composition, source, unit cell volume [Å³]
"Ba5Sb4 (Cmce, 36 atoms per cell, database entry's cell)", measured, 1450
"La2O3 (P-3m1 lanthanum oxide, P-3m1, 5 atoms per cell, powder XRD)", measured, 82.31
"K4Au6S5 (P-62c, Z = 2, diffraction)", measured, 791.7
"C3N8 (P63/m, Z = 4, 190 K, diffraction)", measured, 539.7
"W (bcc, Im-3m, 2 atoms per cell, pyrolytic deposit)", measured, 31.55
"SmMgPt (P-62m, 9 atoms per cell, diffraction)", measured, 196.4
"DyCrO3 (Pnma, Z = 4, powder, 295 K, X-ray Rietveld)", measured, 220.2
"Zn2AsHO5 (P-1, Z = 2, diffraction)", measured, 209.5